Simulation summary

Calculations on n-type carriers in trigonal AlSiP [P3m1] with r²SCAN with spin–orbit coupling yield a thermoelectric power (TEP) at 300 K with doping of 1e+18 per cubic centimetre of -497 uV/K, a thermoelectric power (TEP) at 300 K with doping of 1e+19 per cubic centimetre of -301 uV/K, a thermoelectric power (TEP) at 300 K with doping of 1e+20 per cubic centimetre of -126 uV/K and a thermoelectric power (TEP) at 300 K with doping of 1e+21 per cubic centimetre of -41 uV/K.

With r²SCAN+U, we obtain for 2H-silver cobalt oxide [P6₃/mmc] (calculated at 300 K) a median free path of the heat carriers of 100 nm, a v_median of heat-carrying phonons of 4.6 km/s and a median heat-carrier lifetime of 19 ps.

With r²SCAN with spin–orbit coupling, we obtain for orthorhombic In₃AsSe₃ [Pmn2₁] (remark: The undoped crystal's own electrons and holes change the coefficient by 10 μV/K or more up to 10¹⁸ per cm³ at 600 K and up to 10¹⁹ at 900 K, and the second set's often at heavier doping and lower temperature too. Those values, of which some even have their sign reversed, hang on the gap, and on giving electrons and holes the same relaxation time. r2SCAN usually makes a gap too narrow. HSE06 gives these bands a gap of 1.01 eV) a ratio of a-axis electrical conductivity to relaxation time at 300 K without doping of 6.1e-05 ×10¹⁸ per Ω m s, a ratio of a-axis electrical conductivity to relaxation time at 600 K without doping of 0.032 ×10¹⁸ per Ω m s, a ratio of a-axis electrical conductivity to relaxation time at 900 K without doping of 0.31 ×10¹⁸ per Ω m s, an intrinsic σ/τ along b at 300 K of 3.8e-05 ×10¹⁸ per Ω m s, an intrinsic σ/τ along b at 600 K of 0.020 ×10¹⁸ per Ω m s and an intrinsic σ/τ along b at 900 K of 0.20 ×10¹⁸ per Ω m s.

Calculations on Rb3Cr(O2)4 [I-42m] with r2SCAN yield a mean atoms-in-molecules (AIM) basin volume for Rb of 24.9 Å3, a mean atoms-in-molecules (AIM) basin volume for Cr of 6.3 Å3 and a mean atoms-in-molecules (AIM) basin volume for O of 13.6 Å3.

With r²SCAN with HSE06 band edges, we obtain for a La-on-Ba substitution in hexagonal V₃Ba₅O₁₂F [P6₃/m] (4f site at (1/3, 2/3, 0.0)) (remark: further charges may be stable) a N_unpaired (q = +1) of 0.00 and a N_unpaired (q = 0) of 1.

With r2SCAN, we obtain for tetragonal GaZnPt₂Y [I-4m2] a R(450 nm) of 41 %, a R(550 nm) of 54 %, a R(633 nm) of 69 % and a R(650 nm) of 68 %.

Calculations on cubic Sr₃BaCl₈ [Pm-3m] with r²SCAN+rVV10 yield an E_hull of 19 meV/atom, a cohesive energy Ec of 4.49 eV/atom and a crystal density of 3.26 g cm⁻³.

With HSE06, we obtain for triclinic Rb₁₀MnGa₃Al₆O₂₄H₄ [P1] a computed electronic band gap of 1.60 eV.

With r²SCAN+rVV10, we obtain for monoclinic CuAl₂Cl₈ (copper(II) tetrachloroaluminate) [P2₁/c] a 44 component of the elastic stiffness tensor in Voigt notation of 8.1 GPa, a 55 component of the elastic stiffness tensor in Voigt notation of 6.6 GPa, a 66 component of the elastic stiffness tensor in Voigt notation of 4.3 GPa, a 15 component of the elastic stiffness tensor in Voigt notation of 1.0 GPa, a 25 component of the elastic stiffness tensor in Voigt notation of 0.6 GPa and a 35 component of the elastic stiffness tensor in Voigt notation of 2.6 GPa.

In the lab, IrO2 (P42/mnm) shows a volume of 10.68 Å³/atom (diffraction). With r²SCAN+SOC, we obtain for rutile-type iridium oxide an average volume per atom of 10.7 A^3/atom.

With r2SCAN, we obtain for tetragonal RuO₂ (ruthenium dioxide) [I-42d] a net spin moment of 0.00 μ_B/atom.

With LDA, we obtain for an Ag-on-Mg substitution in tetragonal Zn₄MgCa₂Ge₃ [P-4m2] (sublattice concentration 1/4) (remark: doubtful: it includes the strain energy of another functional's geometry) a substitution energy E_sub of 0.15 eV.